r²SCAN gives Tl4Mg3F10 (space group I4/mmm) a net spin moment of 0.00 μ_B/atom.

r²SCAN+rVV10 gives SrCaCo (space group C2/m, No. 12) a net spin moment of 0.00 μ_B/atom.

r²SCAN gives Yb2MgOsO6 (space group R-3, No. 148) a net spin moment of 0.00 μ_B/atom.

r²SCAN predicts that NaGdGe38Se8S32 (space group P-1) (remark: the magnetic order is undecided) has a net spin moment of 0.09 μ_B/atom.

r²SCAN+rVV10 predicts that K3NpZr2Te6 (space group P-1, No. 2) has a net spin moment of 0.50 μ_B/atom.

GGA-PBEsol predicts that Mn3Cu (space group Pm-3m, No. 221) (lattice parameters set to Mn3Pt values) has a net spin moment of 0.50 μ_B/atom.

r²SCAN predicts that SrCo5P3 (space group Cmcm, No. 63) (remark: the magnetic order is undecided) has a net spin moment of 0.00 μ_B/atom.

r²SCAN+rVV10 predicts that BiSb2Se5 (space group P6_3/mmc, No. 194) has a net spin moment of 0.00 μ_B/atom.

r²SCAN gives Sc2Si3 (space group P6/mmm, No. 191) a net spin moment of 0.00 μ_B/atom.

r²SCAN+U gives Cs2UI4Br2 (space group P-1, No. 2) a net spin moment of 0.22 μ_B/atom.

r²SCAN gives Mn2Pd9Cu (space group P4/mmm, No. 123) a net spin moment of 0.00 μ_B/atom.

r²SCAN+rVV10 gives RbPuTe2 (space group R-3m) a net spin moment of 1.25 μ_B/atom.

N12 predicts that Ru2Pt2PdMn2Ni (space group C2/m, No. 12) has a net spin moment of 0.72 μ_B/atom.

r²SCAN+rVV10 predicts that CdGaSbS (space group Pmn21) has a net spin moment of 0.00 μ_B/atom.

r²SCAN+rVV10 predicts that cubic thallium(III) oxide has a net spin moment of 0.00 μ_B/atom.

r²SCAN predicts that V4SiSe8 (space group F-43m, No. 216) has a net spin moment of 0.00 μ_B/atom.

GGA-PBEsol predicts that MoFe2Pt3 (space group P4/mmm, No. 123) (ε_biax = -0.8% in the (001) plane) has a net spin moment of 1.07 μ_B/atom.

r²SCAN predicts that VCr2Ir5 (space group Immm, No. 71) has a net spin moment of 0.09 μ_B/atom.

r²SCAN predicts that HfIrCu (space group Imma, No. 74) has a net spin moment of 0.00 μ_B/atom.

r²SCAN predicts that Mn3Ni12Zn (space group P4/mmm, No. 123) has a net spin moment of 1.11 μ_B/atom.

r²SCAN+U gives SrV2(P2O7)2 (space group P-1) a net spin moment of 0.19 μ_B/atom.

r²SCAN predicts that YMg7 (space group Fm-3m, No. 225) has a net spin moment of 0.22 μ_B/atom.

r²SCAN gives Pt2CuSn (space group P4/mmm, No. 123) a net spin moment of 0.00 μ_B/atom.

r²SCAN+rVV10 predicts that AlB2-type manganese diboride ([0001]–[11-20] shear strain: +2.25%) has a net spin moment of 0.00 μ_B/atom. Experimentally, unstrained MnB2 (P6/mmm) has a saturation moment per atom of 0.19 μB (per Mn atom, corrected for Mn3B4 impurity).

PBEsol+SOC predicts that TiMnTe4 (space group P-3m1, No. 164) has a net spin moment of 0.47 μ_B/atom.

r²SCAN gives BaMnN2 (space group Cmce) a net spin moment of 0.00 μ_B/atom.

r²SCAN gives FeCoPtNi (space group Pmmm, No. 47) (ε_biax = -0.5% in the (001) plane) a net spin moment of 1.48 μ_B/atom. Measurements on unstrained FeCoPtNi (alloy, Fm-3m) find a saturation moment per atom of 1.452 μB (50 K, isothermal magnetization).

r²SCAN+U+rVV10 gives RbKFe2Cl6 (space group C2/c, No. 15) a net spin moment of 0.00 μ_B/atom.

r²SCAN gives TaNbSn4 (space group I4/mcm) a net spin moment of 0.05 μ_B/atom.

BEEF-vdW gives V3WNi3Si5 (space group R3m) a net spin moment of 0.10 μ_B/atom.

r²SCAN gives stannite-type CuZn2GaSe4 a net spin moment of 0.00 μ_B/atom.

GGA-PBEsol gives ScMn2Si2 (space group I4/mmm, No. 139) a net spin moment of 0.67 μ_B/atom.